| Crystal | Symmetry | System | Functional | Remark | Surface IP [eV] | experimental value |
|---|---|---|---|---|---|---|
| Si2BAs | #122 | (101) face, As-terminated, with Si beneath, from the bulk band edges | hybrid DFT (HSE06) | - | 5.5 | - |
| ZnNiPdF6 | #163 | (10-12) face, terminated by 2 F, with 2 F and ZnNi beneath, from the bulk band edges | r2SCAN+U | - | 7.4 | - |
| Na2SrMg2Ge2 | #166 | (0001) face | r2SCAN+rVV10 | - | 2.2 | - |
| LiSr2ReN4 | #11 | (10-1) face, Li-terminated, with Sr beneath, from the bulk band edges | hybrid DFT (HSE06) | - | 3.5 | - |
| KNO2 (potassium nitrite) | #14 | (001) face, 10.1 Å film | DFT (LDA) | - | 5.1 | - |
| scheelite-type potassium perrhenate | - | (001) face, terminated by 2 O, with KRe beneath, from the bulk band edges | hybrid DFT (HSE06) | - | 8.8 | - |
| InCr2W2O3F9 | #155 | (01-18) face | r2SCAN+U | - | 5.2 | - |
| Sr3SiO5 | I4/mcm | (112) surface, ending in half a plane of Sr over O, from the bulk band edges | DFT (r2SCAN) | - | 2.6 | - |
| YVO2(SeO3)2 | #39 | (110) face, O-terminated, with O and O beneath, from the bulk band edges | hybrid DFT (HSE06) | - | 8.3 | - |
| Ti3Sn2O10 | #35 | (010) face | DFT (r2SCAN) | - | 7.7 | - |
| Zn2Mo3O8 | #186 | (10-10) face, terminated by a half-occupied layer of O, with O beneath, from the bulk band edges | r2SCAN+U | - | 6.0 | Zn2Mo3O8 (P63mc): surface ionisation energy = 6.3 eV (polycrystalline film, unintentionally n-type) |
| pyrite-type ZnSe2 | Pa-3 | (210) surface, ending in half a plane of Zn over Se, from the bulk band edges | DFT (r2SCAN) | - | 5.3 | - |
| PdSi3P4 | I-42m | (110) surface, ending in Si2P2 over PdSiP2, from the bulk band edges | hybrid DFT (HSE06) | - | 5.2 | - |
| CuMgZnF6 | P42nm | (001) surface, ending in CuF2 over MgF2, from the bulk band edges | DFT (r2SCAN) | - | 5.9 | - |
| SrCa3Te4 | Cmmm | (221) surface, ending in Ca2Te2 over SrCaTe2, from the bulk band edges | r2SCAN+rVV10 | - | 4.8 | - |
| wurtzite BAs | P63mc | (10-11) surface, ending in B over As, from the bulk band edges | hybrid DFT (HSE06) | - | 5.0 | - |
| FeGa2S4 | P-3m1 | (0001) surface, ending in S over Ga, from the bulk band edges | hybrid DFT (HSE06) | - | 5.3 | - |
| LiTaO2 | #194 | (10-12) face, O-terminated, with Ta beneath, from the bulk band edges | DFT (r2SCAN) | - | 4.5 | - |
| Pb2TeS | Pmn21 | (010) surface | DFT (r2SCAN) | - | 4.6 | - |
| BaCuSeF | #129 | (101) face, Ba-terminated, with CuF beneath, from the bulk band edges | DFT (r2SCAN) | - | 2.1 | BaCuSeF (P4/nmm): surface ionisation energy = 5.17 eV (film, XPS/UPS) |
| MnO(SO4) | #15 | (11-1) face, O-terminated, with O and O beneath, from the bulk band edges | hybrid DFT (HSE06) | - | 9.5 | - |
| FeNF2 | #12 | (401) face, F-terminated, with Fe beneath, from the bulk band edges | r2SCAN+U+rVV10 | - | 6.6 | - |
| Y2S3 | Pnma | (001) surface, ending in Y over S, from the bulk band edges | DFT (r2SCAN) | - | 4.7 | - |
| HfTi2SiO8 | #44 | (100) face, 9.6 Å film | DFT (r2SCAN) | - | 7.7 | - |
| Ba2Cu2ThS5 | #12 | (100) face, Ba-terminated, with S beneath, from the bulk band edges | hybrid DFT (HSE06) | - | 4.5 | - |
| AgSbAsO6 | #15 | (11-2) face, O-terminated, with O and O beneath, from the bulk band edges | DFT (r2SCAN) | - | 7.5 | - |
| MgCd2Te3 | Cc | (33-1) surface, ending in MgCd2Te3 over MgCd2Te3, from the bulk band edges | r2SCAN+rVV10 | - | 5.8 | - |
| PrWN3 | #33 | (100) face | DFT (r2SCAN) | 4f levels left out | 5.2 | - |
| Zn2AlO2N | #36 | (010) face | DFT (r2SCAN) | - | 5.9 | - |
| Na2Mg(SO3)2·2H2O | #2 | (001) face | r2SCAN+rVV10 | - | 5.9 | - |
| Sr2Bi2O2S3 | #12 | (010) face, 5.9 Å film | DFT (r2SCAN) | - | 3.6 | - |
| Tl2MnF5·H2O | #63 | (110) face, terminated by a half-occupied layer of Tl, with O beneath, from the bulk band edges | hybrid DFT (HSE06) | - | 6.8 | - |